Calculated properties

1. orthorhombic Sr$_{2}$AuF$_{6}$ (#64): HSE06 hybrid DFT theoretical least direct gap 3.12 eV, theoretical band gap with spin-orbit coupling 2.94 eV
2. cubic perovskite CsEuCl$_{3}$: r2SCAN+rVV10 and HSE06 strongest infrared line 245 cm-1, strongest infrared line's intensity 395 km/mol, total infrared intensity 630 km/mol, highest polar longitudinal frequency 276 cm-1
3. tetragonal DyCuSb$_{2}$(100) surface (#129), DyCuSb$_{2}$-terminated, with DyCuSb$_{2}$ beneath: r2SCAN meta-GGA surface energy 0.9 J/m2
4. tetragonal MgAl$_{2}$O$_{4}$ (#122): r2SCAN meta-GGA shear modulus 58 GPa, Young's modulus 152 GPa [lab value: MgAl2O4 (spinel, Fd-3m): shear modulus 108.3 GPa (single crystal, 298 K, natural crystal, isotropic Hashin-Shtrikman average of single-crystal constants, rectangular parallelepiped resonance), Young's modulus 260 GPa (298 K)]
5. monoclinic NaTlCuI$_{3}$ (#11): r2SCAN+rVV10 mean Bader basin volume (Na) 9.9 Å³, mean Bader basin volume (Tl) 31.7 Å³, mean Bader basin volume (Cu) 15.1 Å³, mean Bader basin volume (I) 46.8 Å³
6. tetragonal YCrRh$_{6}$ (#123), on the lattice of YCrPt6: r2SCAN meta-GGA density of states within about 0.2 eV of the Fermi level 1.057 states/eV per atom, spin polarisation near the Fermi level 22.47 %, largest spin moment on one atom 2.911 μB
7. LiO4Cl (I-42m): OFR2 volume 11 Å³/atom [lab value: LiO4Cl (Pnma): volume 12.05 Å³/atom (diffraction)]
8. Sc4CuAgGa2 (R-3m): r2SCAN meta-GGA reflectance (450 nm) 42 %, reflectance (550 nm) 47 %, reflectance (633 nm) 47 %, reflectance (650 nm) 48 %